At the r2SCAN+U+rVV10 level, Ni3Si2O9H4 in P31m shows an energy above the convex hull of 0.0 meV/atom and a ρ of 3.63 g/cm³.
According to r2SCAN+rVV10 with HSE06 band edges, Fe (110) in contact with corundum-type Ga2O3 (0001) has a Φ_Bn of 1.28 eV.
According to r2SCAN+rVV10, SnNiSc in P-62m has a mean atomic volume of 17 Å^3/atom. Experimentally, SnNiSc (Pnma) has a volume of 18.03 Å³/atom (diffraction).
According to r2SCAN+rVV10, amorphous Sb0.26Se0.52S0.22 (remark: a learned potential made the glass) has a harmonic heat capacity at 500 K of 0.306 J g⁻¹ K⁻¹ and a harmonic heat capacity at 600 K of 0.308 J g⁻¹ K⁻¹.
According to r2SCAN+rVV10, Pm-3m BaZrO3(110) on Fm-3m Ni(110) (remark: it rests on a soft mode; this method missed its lab check) has a film k-value (static, out-of-plane) of 48.7.
At the r2SCAN level, SnGeMoO6 in P42nm (at 300 K) shows a frequency at which the normalised accumulated lattice thermal conductivity for 100 nm crystallites reaches 50% of 112 cm⁻¹ and a frequency at which the normalised accumulated lattice thermal conductivity for 100 nm crystallites reaches 90% of 260 cm⁻¹.
According to r2SCAN, MoNpBi2O8 in Cmmm has a mean atomic volume of 15 Å^3/atom.
At the r2SCAN+rVV10 level, AsP3 in Pm (at 300 K) shows a frequency at which the normalised accumulated lattice thermal conductivity for 100 nm crystallites reaches 50% of 109 cm⁻¹ and a frequency at which the normalised accumulated lattice thermal conductivity for 100 nm crystallites reaches 90% of 248 cm⁻¹.
According to r2SCAN, SnSc6P2S3 in C2/m has a bare Drude plasma energy of 3.60 eV, a minimum Drude plasma frequency over polarization directions of 3.13 eV, a lowest-energy plasmon of 18.03 eV, a solar absorptivity of the opaque material of 56 %, a luminous transmittance T_lum for a 10 nm thin film of 41 % and a bandwidth of hyperbolic dispersion of 0.00 eV.
At the r2SCAN level, VTaGe in P4/nmm shows a mean atomic volume of 15 Å^3/atom.
According to rMS-RPBEl, RhPdSc2 in P4/mmm has a mean atomic volume of 18 Å^3/atom.
At the r2SCAN+rVV10 level, ScAlPo3 in Ama2 shows an absolute value of eQV_zz/h at the aluminum nucleus of 2.68 MHz and a highest NQR transition frequency for Al of 0.804 MHz.